We ran DFT-PBE on α-Li2O (+2.4% equibiaxial strain in (111), other strain components zero) and found that its theoretical band gap Eg is 4.90 eV. Measurements on unstrained Li2O (Fm-3m) find an optical gap of 6.6 eV (optical absorption).

When Ba3W6P7 [Amm2] is calculated with DFT (r2SCAN), the magnetization M is 0.00 Bohr magnetons per atom.

We ran DFT (r2SCAN) on Ag7BiO8 [#225] and found that its V/N is 13.1 Å3/atom.

We ran r2SCAN+rVV10 on Pt2S3Tl [#166] and found that its crystal density is 8.76 g/cm^3, its energy relative to the most stable decomposition products is 6 meV atom⁻¹ and its cohesive energy per atom is 4.49 eV/atom.